| Formula | Symmetry | Case | Functional | Remark | Result | measured |
|---|---|---|---|---|---|---|
| LaAgTeSe | R-3m, No. 166 | - | r2SCAN+rVV10 | - | atomic volume 29.2 Å^3/atom | - |
| cubic BaFeO3 | Pm-3m, No. 221 | (111) biaxial strain, ε∥ = +2.4%, ε⊥ = 0 | HISS | - | lowest optical phonon frequency at Γ (imaginary shown as negative) 49.89 1/cm | - |
| LiSrSb | Pnma, No. 62 | gap: HSE06, wavelength: 589, thickness: 500 | an independent-particle absorption spectrum (r2SCAN, shifted to HSE06's gap) | - | calculated blueshift of the optical absorption onset from the electronic band gap 0.58 eV; refractive index at a wavelength of 589 nm 3.62; optical anisotropy Δn (589 nm) 0.048 | - |
| VFe2Pt | P4/mmm | - | DFT-r2SCAN | - | local magnetic moment on V -2.03 Bohr magnetons; local magnetic moment on Fe 2.69 Bohr magnetons; local magnetic moment on Pt 0.08 Bohr magnetons | - |
| CdZnTe2(001) [zincblende (100)] covered by Cu2HgSiTe4(001) | - | - | r2SCAN+rVV10 with HSE06 band edges | - | valence band step from CdZnTe2 to Cu2HgSiTe4 -0.16 eV; conduction band step from CdZnTe2 to Cu2HgSiTe4 -0.99 eV | - |
| InGa3PSb3 | P3m1, No. 156 | -1% [0001] uniaxial strain | r2SCAN+rVV10 | - | atomic volume 27.6 Å^3/atom | - |
| Ra2LaCu2CoO7 | Pmmm, No. 47 | - | r2SCAN+U shifted to the HSE06 gap | - | refractive index along the a axis at 589 nm 3.28; b-axis refractive index at 589 nm 3.70; refractive index along the c axis at 589 nm 2.73 | - |
| CdGa4As4Se | R3m | Mg on Ga's site, site 3a at 0 0 0.2 | r2SCAN with HSE06 band edges | - | E(0/−) - E_VBM 0.04 eV; E_CBM - E(0/−) 1.07 eV | - |
| La2InGe2 | P4/mbm | (201) surface | DFT-r2SCAN | - | E_surf 0.85 J/m² | - |
| Mo0.75W0.25Se2 on ZrS2 | - | - | r2SCAN+rVV10 with HSE06 band edges | this method failed a lab check: barrier for holes | valence band step from Mo0.75W0.25Se2 to ZrS2 -1.40 eV | - |
| ZrGeO4 | I-4m2 | - | SevenNet-l3i5 (machine-learned potential) | - | B0 162 GPa | ZrGeO4 (I41/a): bulk modulus 238 GPa (high-pressure angle-dispersive powder X-ray diffraction) |
| CsBr2F | P4/mmm, No. 123 | - | r2SCAN+rVV10 shifted to the HSE06 gap | - | long-wavelength index of refraction 1.85; electronic contribution to the dielectric constant 3.44; refractive index at a wavelength of 589 nm 1.94; Δn (long-wavelength limit) 0.766; optical anisotropy Δn (589 nm) 0.937; photon energy at which the direct absorption coefficient reaches 1 μm⁻¹ 3.99 eV | - |
| RbBaScSi3O9 | P2_1/c, No. 14 | - | DFT-r2SCAN | - | energy separation between the two highest valence bands 0.00 eV | - |
| CdSiN2 | I-42d | - | DFT-HSE06 | - | calculated minimum vertical gap between the valence and conduction bands 3.60 eV; calculated band gap including spin-orbit coupling 3.01 eV | - |
| Ti2NiCu | Pmm2 | - | DFT-r2SCAN | - | dNN(Ti–Cu) 2.56 Å; dNN(Ti–Ni) 2.56 Å | - |
| Ca2Cu2Si | C2/c, No. 15 | - | DFT-r2SCAN | - | magnetization M 0.00 μB per atom | - |
| Sr2Y3N3H4 | I4/mmm, No. 139 | - | r2SCAN, averaged at 300 K, over all directions | - | mean hole effective mass mh* 0.54 mₑ | - |
| hexagonal BaAl2O4 | P63 | - | DFT-HSE06 | - | calculated bandgap energy 5.80 eV | optical gap 6.5 eV (roughly, at 10 K, by ultraviolet excitation spectroscopy, on a powder) |
| Y3PdAg2 | P-3m1, No. 164 | - | r2SCAN+SOC | - | DOS near EF (about ±0.2 eV) 0.619 states/eV per atom | - |
| Hf2Ti3Pt | R-3m, No. 166 | - | DFT-HSE06 | - | calculated bandgap energy 0.00 eV | - |
| Cu3AsSe2S2 | Fmm2 | - | DFT-r2SCAN | - | atomic volume 19.7 Å^3/atom | - |
| MgZnSe2 | P3m1, No. 156 | V_Mg, in the growth limit that most favours this defect | r2SCAN+rVV10 with HSE06 band edges | - | ΔEf(q = +3) with the Fermi energy at the VBM 1.24 eV; ΔEf(q = +2) with the Fermi energy at the VBM 1.27 eV; ΔEf(q = -1) with the Fermi energy at the VBM 2.93 eV; ΔEf(q = -2) with the Fermi energy at the VBM 4.49 eV | - |
| WC-type NbN | P-6m2, No. 187 | dilute-limit In incorporation | DFT-r2SCAN | it replaces Nb; with a chemical potential of -1.63 eV for the replaced atom | solution energy E_sol (elemental solute reference) 3.56 eV | - |
| AgSbTeO6 | P-31c | holes | HSE06+SOC | - | 300 K Seebeck coefficient when doped to 1e+18 carriers per cubic centimeter 768 μV K⁻¹; 300 K Seebeck coefficient when doped to 1e+19 carriers per cubic centimeter 570 μV K⁻¹; 300 K Seebeck coefficient when doped to 1e+20 carriers per cubic centimeter 372 μV K⁻¹; 300 K Seebeck coefficient when doped to 1e+21 carriers per cubic centimeter 174 μV K⁻¹ | - |